compound	symmetry	case	functional	remark	result	measured
YNiCuGa2	I-4m2	-	DFT-r2SCAN	-	σ_abs/V for a small spherical nanoparticle in water at λ = 400–700 nm 29 μm²/μm³; σ_abs/V for a small spherical nanoparticle in water at λ = 700–1350 nm 5.3 μm²/μm³	-
GeIrSe4	C2/m	-	r2SCAN+rVV10	-	reflectance (λ = 450 nm) 37 %; reflectance (λ = 550 nm) 37 %; reflectance (λ = 633 nm) 36 %; reflectance (λ = 650 nm) 36 %	-
C20H15BrO3S	P21	-	r2SCAN+rVV10	-	electron effective mass along b 28 m₀; effective electron mass at 12° to the c direction 50 m₀	-
Ti2O(PO4)2	P-1	S on O's site, site 2i at 0.13 0.78 0.98	r2SCAN with HSE06 band edges	-	emission bandwidth at 300 K for electron capture by a center of charge +1 0.70 eV	-
Hf4VO8	C2/m	(20-1) slab	r2SCAN+U+rVV10	-	electron work function 3.72 eV	-
zinc-blende AlAs	F-43m	-	revTPSS	-	calculated band gap Eg 1.46 eV	band gap = 2.15 eV (300 K)
Ni2CoTe2	Ibam	-	DFT-r2SCAN	-	width of the energy range where the principal components of Re ε differ in sign 0.00 eV; average interband ε₂ between 800 and 2500 nm 40	-
P63/mmc BaAgSb(10-12) on P63/mmc MoTe2(0001), fit 2	-	-	r2SCAN+rVV10 with HSE06 band edges	-	valence band step from MoTe2 to BaAgSb 1.28 eV; conduction band step from MoTe2 to BaAgSb 0.431 eV	-
SiOxNy glass (N/(N+O) = 0.56)	-	-	r2SCAN+rVV10	a learned potential made the glass	harmonic phonon specific heat at 500 K 0.961 J/g·K; harmonic phonon specific heat at 600 K 1.03 J/g·K	-
VAu5Ag2	I4/mmm	-	DFT (LDA)	-	heat of formation 0.00 eV/atom	-
Ta2O5	Cm	-	DFT-r2SCAN	-	elastic constant C44 68.7 GPa; elastic constant C55 84.9 GPa; elastic constant C66 62.7 GPa; elastic constant C15 -29.0 GPa; elastic constant C25 19.8 GPa; elastic constant C35 -37.5 GPa	-
MgFe(CO3)2	P-1	(1-11) surface, ending in 2 O over MgFeC2O2, from the bulk band edges	r2SCAN+U	-	surface IP 5.93 eV	-
AgAuO2	P21/c	electrons	r2SCAN+SOC	The undoped crystal's own electrons and holes change the coefficient by 10 μV/K or more up to 10¹⁹ per cm³ at 900 K, and the second set's often at heavier doping and lower temperature too. Those values hang on the gap, and on giving electrons and holes the same relaxation time. r2SCAN usually makes a gap too narrow. HSE06 gives these bands a gap of 1.85 eV	Seebeck coefficient at 900 K and a carrier concentration of 1e+18 cm⁻³ -329 μV/K; Seebeck coefficient at 900 K and a carrier concentration of 1e+19 cm⁻³ -479 μV/K; Seebeck coefficient at 900 K and a carrier concentration of 1e+20 cm⁻³ -302 μV/K; Seebeck coefficient at 900 K and a carrier concentration of 1e+21 cm⁻³ -121 μV/K	-
CaMgLa2	Fm-3m	-	DFT-HSE06	-	second-order elastic constant C44 31.94 GPa; ν (Hill average) 0.242	-
petedunnite (CaZnSi2O6)	C2/c	(11-1) surface, ending in Si over 2 O	DFT-r2SCAN	-	shift of the outer Si atoms toward the vacuum, relative to the slab midplane -1.05 Å	-
La12AgAu2Zn6Al3	C2	-	DFT-r2SCAN	-	calculated density 6.770 g/cc; average nearest-neighbor distance 3.212 Å; unit-cell parameter a 9.240 Å; b 16.07 Å; c lattice constant 9.234 Å; β (conventional cell) 109.1 degrees	-
Li4NiSeO6	C2	-	r2SCAN+U	-	mean atomic volume 8.6 Å^3/atom	-
LaB2C2	P4/mbm	-	DFT-r2SCAN	-	heat of formation -0.57 eV/atom	-
Ba3BN3	P4/mmm	negative charge carriers (e⁻)	r2SCAN+SOC	The undoped crystal's own electrons and holes change the coefficient by 10 μV/K or more up to 10¹⁹ per cm³ at 900 K, and the second set's often at heavier doping and lower temperature too. Those values hang on the gap, and on giving electrons and holes the same relaxation time. r2SCAN usually makes a gap too narrow. HSE06 gives these bands a gap of 1.31 eV	Seebeck coefficient at 300 K and a carrier concentration of 1e+18 cm⁻³ -411 μV/K; Seebeck coefficient at 300 K and a carrier concentration of 1e+19 cm⁻³ -219 μV/K; Seebeck coefficient at 300 K and a carrier concentration of 1e+20 cm⁻³ -73 μV/K; Seebeck coefficient at 300 K and a carrier concentration of 1e+21 cm⁻³ -42 μV/K	-
Ba3GaN3	Pnma	temperature: 300	DFT-r2SCAN	-	c-axis lattice thermal conductivity at 300 K from the Boltzmann transport equation with r2SCAN 0.96 W m⁻¹ K⁻¹	-
Cu3In	Pmmn	-	DFT-r2SCAN	-	DOS at the Fermi level 0.30 per eV per atom	-
Pd8As2S	C2/m	-	DFT-r2SCAN	-	magnitude of the S quadrupole coupling constant 4.37 MHz; highest S NQR frequency 2.28 MHz	-
C14H12Cl6Si2	P-1	-	r2SCAN+rVV10	-	splitting of the top two valence bands 0.12 eV	-
Sc2Co3Pt	P63/mmc	-	DFT-r2SCAN	-	interband contribution to ε2 at 0.5 eV 80; interband contribution to ε2 at 0.75 eV 54; interband contribution to ε2 at 1 eV 45; interband contribution to ε2 at 1.25 eV 31; interband contribution to ε2 at 1.5 eV 28; interband contribution to ε2 at 2 eV 24	-
α-GeS	-	-	r2SCAN+rVV10	-	mean atomic volume 21.1 Å^3/atom	volume = 20.48 Å³/atom (diffraction)
PbSnZnSe3	I4mm	at 2 GPa	r2SCAN+rVV10	doubtful: the average over energy may be far from the value at the Fermi level itself, and can even change the other way	density of electronic states g(E) within roughly 0.2 eV on either side of the Fermi level 0.100 states/eV per atom	-
Bi1.5Au0.5Se3	R-3m	random alloy	r2SCAN+rVV10	-	mean atomic volume 28.1 Å^3/atom	-
TaRhP	Pnma	-	DFT-r2SCAN	-	density of electronic states g(E) within roughly 0.4 eV on either side of the Fermi level 0.540 states/eV per atom	-
Zr10Ge6C	P-31m	-	DFT-r2SCAN	-	ρ(300 K) 74.0 uOhm cm	-
calcite-type GaBO3	R-3c	-	vdW-DF-cx	-	mean atomic volume 8.7 Å^3/atom	volume = 8.53 Å³/atom (100 K, diffraction)
RbPaO3	Pm-3m	-	DFT-HSE06	-	total magnetic moment per atom 0.00 μB/atom	-
Rb2MnH5	P4/mmm	temp. 300 K	DFT-r2SCAN	-	median group velocity vg of the heat carriers 1.7 km s⁻¹	-